First-principles data

compound & symmetry & system & method & volume per atom [Å^3/atom] & experimental value \\
\hline
rhombohedral B2NAs & No. 160 & - & GFN1-xTB (tight binding) & 9.7 & - \\
orthorhombic HfTa7N8 & No. 65 & - & PET-OMAD-S (machine-learned potential) & 10.6 & - \\
trigonal KAg3S2 & No. 164 & - & r²SCAN & 27.4 & - \\
NaTiSe2 & R-3m & - & DFT-LDA & 19.5 & - \\
rhombohedral SrTi(BO3)2 & No. 148 & - & r²SCAN & 11.3 & - \\
rhombohedral Fe3Co4Ga & No. 166 & - & r²SCAN & 11.4 & - \\
monoclinic La6N2TeI2 & No. 12 & - & r2SCAN+rVV10 & 28.2 & - \\
MnFeH2 & P4/mmm & - & r²SCAN & 7.3 & - \\
Cu2O & Pn-3m & +1.5% uniaxial strain along [001] & GGA-PBEsol & 12.6 & unstrained Cu2O (Pn-3m): volume 12.96 Å³/atom (diffraction) \\
orthorhombic Cs2Ag2MnTe4 & No. 21 & - & r²SCAN & 35.7 & - \\
tetragonal LiAgCu2Se2 & No. 99 & - & r²SCAN & 16.9 & - \\
Ag3In & P-3m1 & - & GGA-PBEsol & 18.2 & Ag3In (Pm-3m): volume 17.79 Å³/atom (diffraction) \\